Calculated properties

Q: What does an estimate of Ce³⁺'s light (PBEsol ΔSCF and a learned potential's force constants) give for Li2SrSiO4 (lithium strontium orthosilicate) in P3121?
A: The Ce(III) luminescence Stokes shift (est.) is 0.24 eV and the estimated FWHM of each of the two Ce³⁺ emission bands at 300 K is 210 meV.